Simulation summary

We ran MS0 on rock-salt calcium oxide (Fm-3m) and found that its calculated smallest direct gap is 4.731 eV. Measurements on CaO (Fm-3m) find a smallest direct gap of 6.88 eV (NaCl type, single crystal, 2 K, direct gap at X point).
When gadolinium orthoferrite perovskite is calculated with r2SCAN+U, the mass per unit volume is 7.51 g/cm3 and the decomposition energy (negative if stable) is -17 meV/atom. Measurements on it find a density of 7.531 g/cm³ (single crystal, X-ray density, X-ray diffraction).
We ran r2SCAN+rVV10 on Ba₃In₂O₆(001) (I4/mmm) covered by AlGaAs₂(001) (P-4m2) [zincblende (100)] and found that its closest atomic contact across the interface is 1.90 Å and its interface dipole potential is 2.36 eV.
When (In₂O₃)₀.₉₅(Al₂O₃)₀.₀₅ glass is calculated with r2SCAN+rVV10 (remark: a learned potential made the glass), the Cahill-Pohl minimum thermal conductivity at 300 K is 0.88 W/m-K, the high-temperature amorphous limit of thermal conductivity (Cahill–Pohl) is 0.98 W/m-K, the longitudinal sound speed cL is 4.89 km/s and the transverse elastic wave velocity is 2.47 km/s.
When VRu₂Zn (P4/mmm) (-1% uniaxial strain along [110]) is calculated with SCAN, the density of electronic states g(E) within roughly 0.2 eV on either side of the Fermi level is 0.629 states/eV per atom and the mean magnitude of the group velocity on the Fermi surface is 3.746 10⁵ m/s.
We ran r2SCAN+U on Na2NiIrO4 (P2/m) and found that its magnetic moment is 0.0 μB per atom.
When FrAgCu₂TeSe (Cm) (1 + 1 superlattice) is calculated with r2SCAN+D3(BJ)-ATM, the enthalpy of formation is -0.4 eV atom⁻¹.
When CsCrP₂Se₄S₃ (C2) is calculated with r2SCAN+rVV10, the antiferromagnetic ordering temperature is 5.6 K, the magnetic ordering temperature in the mean-field approximation is 18 K, the ΘCW is -26 K, the spin-wave bandwidth is 3.8 meV and the maximum magnon velocity is 2.8 km/s.
When BaIn2Se2S2 (Cccm) is calculated with r2SCAN+rVV10, the m*_DOS (electrons) is 0.30 m0, the effective density of states for electrons at T = 300 K is 4.2e+18 cm^-3, the energy separation to the next conduction band is 0.68 eV, the effective hole mass is 0.97 m0, the density-of-states mass md* for holes is 1.6 m0 and the Nv at 300 K is 4.9e+19 cm^-3.
We ran PET-OMat-S (machine-learned potential) on a neutral Sr vacancy in SrAgCuGe2 (I-4m2) (25-atom cell, from the pure elements) and found that its ΔEf is 3.3 eV.
When Ra₂MnGe₂O₇ (P-42₁m) is calculated with r2SCAN+U, the energy above the convex hull is 0.0 meV/atom, the mass per unit volume is 6.03 g/cm3 and the spin-orbit-corrected formation energy per atom is -2.457 eV atom⁻¹.
We ran r2SCAN+SOC on ZrPdIn₂ (P4/mmm) and found that its calculated band gap is 0.0 eV.
We ran mBJ on HfSiO4 (Cmmm) (on the lattice of TiSiO4) and found that its calculated band gap is 3.5 eV. When unstrained HfSiO4 (amorphous) is measured, the band gap is 6.0 eV.
We ran r2SCAN+SOC on Hf₂GaC (P6₃/mmc) and found that its density of electronic states g(E) within roughly 0.2 eV on either side of the Fermi level is 0.269 states/eV per atom.
When tantalum monohydride (Cccm) is calculated with r2SCAN meta-GGA, the mean atomic volume is 10 Å^3/atom.
We ran r2SCAN+rVV10 on ZnO–In₂O₃ glass (88.3 mol% ZnO, 11.7 mol% In₂O₃) (remark: a learned potential made the glass) and found that its mass density ρm is 5.929 g/cm3, its elastic modulus (E) is 93.810 GPa, its average cation CN is 4.378, its average bond length is 2.025 Å and its energy of formation is -1.578 eV atom⁻¹.
We ran r2SCAN+rVV10 on C₅H₂Br₂S₃ (P2₁/c) and found that its mean atomic volume is 17 Å^3/atom. Experimentally, it has a volume of 17.59 Å³/atom (120 K, diffraction).
We ran r2SCAN meta-GGA on Ba₆Sr₈Ir (R-3) and found that its Drude plasma energy ħΩ_p is 1.49 eV, its square root of the mean-square Fermi velocity is 2.19 ×10⁵ m/s, its figure of merit ρ0λ is 52.3 ×10⁻¹⁶ Ω m², its ωp,min is 1.29 eV, its maximum plasma frequency is 1.82 eV and its electrical resistivity times electron mean free path (ρ·λ) for transport along the best axis is 37.7 ×10⁻¹⁶ Ω m².
When SrCu₂SbAs (P4/nmm) is calculated with r2SCAN meta-GGA, the 450 nm reflectance is 39 %, the 550 nm reflectance is 30 %, the 633 nm reflectance is 33 % and the 650 nm reflectance is 37 %.
When Y₄Rh₃Cu (P4/mmm) is calculated with r2SCAN meta-GGA, the enthalpy of formation is -0.7 eV atom⁻¹.
We ran r2SCAN+rVV10 on ZnCl₂·3H₂O (P-1) and found that its electron mass 6° off the ab-plane normal is 0.42 m0, its electron effective mass along an axis tilted 6 degrees from [110] is 0.45 m0 and its electron effective mass along an axis tilted 9 degrees from [1−10] is 0.46 m0.
When Ta₂C(0001) (P-3m1) on a La₂Si₂O₇(011) (P2₁/c) substrate is calculated with r2SCAN+rVV10 with HSE06 band edges (remark: this method failed a lab check: a barrier's change between two metals on one substrate), the n-type Schottky barrier is 2.14 eV and the p-type Schottky barrier is 4.81 eV.
When Ti₂NbRh (P4/mmm) is calculated with r2SCAN meta-GGA, the reflectance dip wavelength is 450 nm and the reflectivity at the dip wavelength is 49 %.
We ran r2SCAN meta-GGA on Y3Co2Si7 (Cmmm) and found that its reflectance dip wavelength is 740 nm and its reflectivity at the dip wavelength is 49 %.